ZrTa2O7 (Cm)
functional: r²SCAN
net spin moment: 0.0 Bohr magnetons per atom

ScFe10Si2 (Immm)
functional: r²SCAN
net spin moment: 1.8 Bohr magnetons per atom

umangite (Cu3Se2)
functional: r²SCAN
net spin moment: 0.1 Bohr magnetons per atom

Tl3NpBr6 (P21/c)
functional: r2SCAN+U
net spin moment: 0.4 Bohr magnetons per atom

BaFe2O4 (barium monoferrite) (P63)
functional: r²SCAN
net spin moment: 0.0 Bohr magnetons per atom

L10 CoPt (P4/mmm), -0.75% biaxial strain in the (001) plane
functional: LDA
net spin moment: 1.0 Bohr magnetons per atom
experiment: unstrained CoPt (P4/mmm): net moment 1.2 μB/atom

Mg5VO6 (C2/m)
functional: r²SCAN
net spin moment: 0.0 Bohr magnetons per atom

Ti4Nb3Rh (Pmmm)
functional: r²SCAN
net spin moment: 0.0 Bohr magnetons per atom

Cu2NiSiO4 (P2/m)
functional: PBE0
net spin moment: 0.2 Bohr magnetons per atom

LaIrAs (I41md)
functional: PBEsol
net spin moment: 0.0 Bohr magnetons per atom

ScAl4Bi4 (P2/m)
functional: r2SCAN+rVV10
net spin moment: 0.0 Bohr magnetons per atom

Mg2InO4 (Cm)
functional: r²SCAN
remark: the magnetic order is undecided
net spin moment: 0.0 Bohr magnetons per atom

Fe2CrCSn (P4/mmm), +3% uniaxial strain along [001], other dimensions held
functional: PBEsol
net spin moment: 0.6 Bohr magnetons per atom

CsMgVF6 (Imma)
functional: r2SCAN+U
net spin moment: 0.0 Bohr magnetons per atom

NbFeRhGa (F-43m)
functional: r²SCAN
net spin moment: 0.0 Bohr magnetons per atom

Co3PdNi4 (Pmm2)
functional: r²SCAN
net spin moment: 1.1 Bohr magnetons per atom

Rb3As (trirubidium arsenide) (P63/mmc)
functional: optB86b-vdW
net spin moment: 0.0 Bohr magnetons per atom

Ti4Mn3Au (P4/mmm)
functional: r²SCAN
net spin moment: 0.2 Bohr magnetons per atom

SrYRh6B4 (Pmmm)
functional: r²SCAN
net spin moment: 0.0 Bohr magnetons per atom

CaFeGaO4 (Cmcm)
functional: r2SCAN+U
net spin moment: 0.0 Bohr magnetons per atom

Na6MgBr8 (Fm-3m)
functional: HSE06
net spin moment: 0.0 Bohr magnetons per atom

CaFeSi4O10 (P4/ncc)
functional: r2SCAN+U
net spin moment: 0.2 Bohr magnetons per atom

CaTi2O4-type magnesium chromite
functional: BLYP
remark: in its own antiferromagnetic order
net spin moment: 0.0 Bohr magnetons per atom

Ba4Ir3O10 (P21/c)
functional: r²SCAN
net spin moment: 0.1 Bohr magnetons per atom